MgTa2O6 in Pbcn by DFT-HSE06 -> calculated least direct gap 5.94 eV, calculated band gap with spin-orbit coupling 5.82 eV, density 7.83 g/cm³, energy above competing phases -39 meV/atom [observed: MgTa2O6 (P42/mnm): optical gap = 4.28 eV (at an unstated temperature, from the absorption edge in transmission, on a single crystal), band gap = 4.28 eV (absorption edge in optical transmission)]
TlCu(SO4)2 in P-3 by DFT-HSE06 -> calculated least direct gap 1.35 eV, calculated band gap with spin-orbit coupling 1.26 eV
C25H24AgN8O3P in P1 by r2SCAN+rVV10 -> calculated least direct gap 3.62 eV
C18H10F2N2O4 in P-1 by r2SCAN+rVV10 -> calculated least direct gap 1.46 eV
MgSiAsP in Cc by DFT-HSE06 -> calculated least direct gap 1.86 eV, calculated band gap with spin-orbit coupling 1.85 eV
C12H14FeN2O2S2 in P-1 by DFT-HSE06 -> calculated least direct gap 3.23 eV, calculated band gap with spin-orbit coupling 3.21 eV
lead plutonium chloride Pb2PuCl8 in C2/m by DFT-HSE06 -> calculated least direct gap 2.26 eV
calcium europium bismuth oxide Ca3EuBi2O in I4mm by DFT-HSE06 -> calculated least direct gap 1.28 eV